Calculated properties

formula  space group  case  functional  remark  result  experiment
monazite-type BiPO4  P21/c  -  r2SCAN  -  Young's modulus 127 GPa  -
Cs2 I3 Rb1  P-3m1  -  LDA  -  volume 42 Å³ per atom  -
Cd1 Sr1  Pm-3m  -  LDA  -  density of states within about 0.2 eV of the Fermi level 0.697 states/eV per atom; mean Fermi velocity 5.654 10⁵ m/s  -
NaCu(CN)2  P63/mmc  -  HSE06  -  calculated least direct gap 3.67 eV  -
Fe3 Li4 O7  C2/m  -  r2SCAN+U  -  energy of formation -1.8 eV per atom  -
RbKPdC2  P3m1  -  r2SCAN  -  energy of formation 0.0 eV per atom  -
Al2 As1 Sb1  P-4m2  (001) in-plane biaxial strain of -2%  PET-OMat-S (machine-learned potential)  without LO-TO splitting  top optical phonon 359 cm⁻¹  -
Al2 Ga1 N3  I4/mmm  uniaxial [100] strain of +2%  revTPSS  -  volume 9 Å³ per atom  -
Cl5 Co1 Fe1  C2/m  -  r2SCAN+U  -  density 2.94 g/cm³; energy above competing phases 21 meV/atom  -
rosiaite-type SrSb2O6  -  neutral antimony vacancy (V_Sb), vs. pure elements, 27 atoms/cell  PBEsol  -  defect formation energy 13.6 eV  -
Mg2 Ru2 Ti1  I4/mmm  wavelength: 633, thickness: 10  PBEsol  -  least plasma energy over polarisations 3.93 eV; ratio of the second-greatest to the greatest of the three principal plasma energies 1; reflectance at 633 nm 56 %; plasmonic quality −ε1/ε2 at 633 nm 0.00; lightness L* 81; redness a* -4  -
Li1 Sc1 Te2  I4_1/amd  -  HSE06, on the structure from r2SCAN, of the electrons alone, at long wavelengths  -  refractive index in HSE06 3.012; birefringence in HSE06 0.066  -
Li3 Sb1  Fm-3m  uniaxial [111] strain of +1%  PET-MAD-S 1.6 (machine-learned potential)  -  volume 18 Å³ per atom  unstrained Li3 Sb1 (Fm-3m): volume 17.75 Å³/atom (diffraction)
LiYMgSb2  P3m1  -  r2SCAN  -  density 4.56 g/cm³; energy above competing phases 33 meV/atom; cohesive energy 3.45 eV/atom  -
Cl4 Cs2 K1 Rb1  P4/mmm  -  r2SCAN+rVV10  -  density 3.53 g/cm³; energy above competing phases 34 meV/atom; cohesive energy 3.35 eV/atom  -
Ge2 Sb2 Se5  P-3m1  isolated sheet, 1L nanosheet  LDA  -  cleavage energy 0.3 J/m²  -
Ba1 Bi1 Cl6 K1  P-31c  -  r2SCAN+rVV10  -  net moment 0.0 μB per atom  -
Cs5 Gd1 O4  Pbca  -  r2SCAN  the magnetic order is undecided  largest atomic moment 6.81 μB; magnetisation 0.28 T  -
CsMo3Te6  P-1  no spin  r2SCAN+rVV10  -  calculated band gap 0.0 eV  -
In2AsP  P3m1  -  HSE06+D3  -  net moment 0.0 μB per atom  -
Hf1 S1 W1  P4/nmm  -  r2SCAN+rVV10  -  density 12.59 g/cm³; energy above competing phases 223 meV/atom; cohesive energy 6.99 eV/atom; states at Fermi level 0.27 per eV per atom  -
Ca1 O2 Tl2  R-3m  -  HSE06  -  calculated band gap 2.4 eV  -
N1 S1 Ta1  P6_3mc  -  r2SCAN+rVV10  -  volume 17 Å³ per atom  -
Ge1 Si1 Ti1  Fdd2  -  revPBE  -  calculated band gap 0.0 eV  -